First-principles data

## Sr$_{4}$TeSe$_{3}$ (space group P2/c)
r2SCAN+rVV10 results
elastic constant (C46): 11.4 GPa

## FeV2O6 (space group C2/m)
r2SCAN+U results
electrons per atom (filled shells, Fe 3d): 6.1
band centre from the valence band top (filled shells, Fe 3d): -3.23 eV
electrons per atom (filled shells, V 3d): 2.9
band centre from the valence band top (filled shells, V 3d): -4.77 eV
electrons per atom (filled shells, O 2p): 4.8
band centre from the valence band top (filled shells, O 2p): -3.92 eV

## amorphous Si46La41Ta13 oxide
a learned potential results
density: 4.861 g/cm³
number density: 67.957 atoms/nm³
mean coordination of the cations: 5.617

## Ba5Nb4O15 (space group P-3m1), (0001) surface, ending in Ba over 3 O, from the bulk band edges
HSE06 results
surface electron affinity: 1.78 eV

## Ag$_{2}$BiInS$_{4}$ (space group Pmn2$_{1}$), T = 300 K
r2SCAN+rVV10 results
lattice thermal conductivity within one 100 nm grain (a): 0.64 W/(m K)
lattice thermal conductivity within one 100 nm grain (b): 0.30 W/(m K)
lattice thermal conductivity within one 100 nm grain (c): 0.38 W/(m K)

## BiGaO$_{3}$ (space group P4mm), free carriers (electrons)
r2SCAN + spin-orbit coupling results
Seebeck coefficient at 900 K (doping 1e+18 per cm³): -521 μV/K
Seebeck coefficient at 900 K (doping 1e+19 per cm³): -324 μV/K
Seebeck coefficient at 900 K (doping 1e+20 per cm³): -146 μV/K

## Ca$_{3}$SiO (space group Imma), $\mathrm{Cr_{Ca}}$ (10-fold site), x_Cr = 16.7%
PBEsol+U results
net spin moment of the cell: 4.074 μB
largest spin moment on one atom: 3.333 μB

## Ca$_{2}$AuBi (space group Fm-3m), biaxially strained by -2.25% in the (001) plane
r2SCANh results
energy relative to the unstrained cell: 10.05 meV/atom
mean in-plane stress, positive in tension: -2.704 GPa

## Sr$_{3}$Cu$_{2}$P$_{4}$ (space group C2/m)
r2SCAN results
elastic constant (C46): 6.9 GPa

## Zr$_{4}$FeZn$_{3}$ (space group P4/mmm)
r2SCAN results
volume: 17.9 Å³ per atom

## CaYInCl$_{6}$ (space group P-31c)
r2SCAN+rVV10 results
volume: 30.8 Å³ per atom

## NiIr$_{2}$Cu (space group P4mm)
r2SCAN results
reflectance (450 nm): 66 %
reflectance (550 nm): 73 %
reflectance (633 nm): 74 %
reflectance (650 nm): 74 %

## monoclinic strontium metaniobate, T = 600 K
r2SCAN results
lattice thermal conductivity: 2.4 W/(m K)
isotopically pure lattice thermal conductivity: 2.4 W/(m K)
lattice thermal conductivity in 100 nm grains: 2.2 W/(m K)
lattice thermal diffusivity: 0.85 mm²/s
isochoric heat capacity: 2.89 MJ/(m³ K)
heat capacity weighted anharmonic linewidth percent of frequency: 5.0

## indium tantalate (InTaO$_{4}$) (space group C2/m)
r2SCAN results
remark: without LO-TO splitting
highest zone-center phonon: 910 cm⁻¹
observed: InTaO4 (P2/c): highest zone-centre phonon 829 cm⁻¹ (powder, Raman scattering)

## Eu$_{6}$OsO$_{12}$ (space group R-3)
r2SCAN results
nearest neighbours (Os–O): 1.93 Å
nearest neighbours (Eu–O): 2.22 Å

## C14H11LiO4 (space group P-1), H vacancy, site 2i at 0.03 0.44 0.92
HSE06 results
transition level above valence band (+1/0): 0.01 eV
transition level below conduction band (+1/0): 4.43 eV
transition level above valence band (0/-1): 4.29 eV
transition level below conduction band (0/-1): 0.15 eV

## cubic CdSe(100)/trigonal HfS$_{2}$(0001)
r2SCAN+rVV10 results
work of separation: 0.27 J/m²
shortest distance across: 2.94 Å
interface dipole: 0.30 eV

## Ta2VCo2Mo (space group C2/m)
r2SCAN results
mean distance from the Mo site to its 6 nearest neighbours: 2.461 Å

## Ho3Cu4Ge4 (space group Immm)
r2SCAN results
electrons per atom (filled shells, Ge 4p): 3.3
band centre from the Fermi level (filled shells, Ge 4p): -3.01 eV

## O1-NiO2 (space group P-3m1), Gd on Ni's site
r2SCAN+rVV10 with HSE06 band edges results
zero phonon line (hole capture at charge -1): 1.67 eV
relaxation energy (hole capture at charge -1): 0.14 eV
mean phonon energy (hole capture at charge -1): 27 meV
lower bound on the Huang Rhys factor (hole capture at charge -1): 5.3
classical barrier to nonradiative capture (hole capture at charge -1): 4.02 eV
emission peak if radiative (hole capture at charge -1): 1.52 eV

## C$_{16}$H$_{32}$N$_{2}$O$_{9}$ (space group C2)
r2SCAN+rVV10 results
distance to the next valence band: 0.11 eV

## Sr$_{2}$Mg$_{4}$SbAs$_{3}$ (space group P-3m1)
r2SCAN+rVV10 results
volume: 26.1 Å³ per atom

## Ti4CoNi (space group P4/mcc)
r2SCAN results
nearest neighbours (Ti–Co): 2.50 Å
nearest neighbours (Ni–Ni): 2.52 Å

## Y$_{2}$NiIr (space group P2$_{1}$/m)
r2SCAN results
elastic constant (C11): 142 GPa
elastic constant (C12): 87.1 GPa
elastic constant (C13): 65.9 GPa
elastic constant (C22): 131 GPa
elastic constant (C23): 77.9 GPa
elastic constant (C33): 126 GPa

## ordered Mg0.25Hg0.75Se0.125S0.125Te0.75 (space group Pm, No. 6)
MACE-MPA-0 (machine-learned potential) results
volume: 34.2 Å³ per atom

## Ba$_{5}$PtAg (space group P2$_{1}$/m)
r2SCAN results
states at Fermi level with spin-orbit coupling: 0.90 per eV per atom

## WO3 (space group P-421m), O vacancy, site 4e at 0.24 0.74 0.51
r2SCAN with HSE06 band edges results
remark: further charges may be stable; The perfect crystal gains by a distortion that a defect or a carrier set off in another calculation, so it is probably unstable at 0 K, and these numbers are for the undistorted form
transition level below conduction band (+2/+1): 0.04 eV
transition level below conduction band (+1/0): 0.01 eV

## K2PrErS4 (space group P2/m)
HSE06 results
remark: 4f levels left out
calculated band gap: 3.11 eV

## CsBaP (space group P4/nmm)
PBEsol results
hole mass (harmonic mean over directions): 1.091 m_e
shear modulus (Hill average): 7.85 GPa
Young's modulus (Hill average): 20.77 GPa
elastic constant C11: 30.63 GPa
elastic constant C12: 20.01 GPa

## Sr$_{2}$ZrNbO$_{6}$ (space group Fm-3m)
r2SCAN results
highest NQR line (O): 0.266 MHz

## Ba$_{4}$TiP$_{4}$ (space group P4$_{2}$/nmc)
r2SCAN+rVV10 results
elastic constant (C11): 63.3 GPa
elastic constant (C12): 39.9 GPa
elastic constant (C13): 30.2 GPa
elastic constant (C33): 70.5 GPa
elastic constant (C44): 17.1 GPa
elastic constant (C66): 33.0 GPa

## Ba5PdAu4 (space group P4/mmm)
r2SCAN results
bulk modulus: 37 GPa